The ionization energy of potassium (K) is 419 kJ/mol. Tables give the ionization energy of calcium (Ca) as 590 kJ/mol.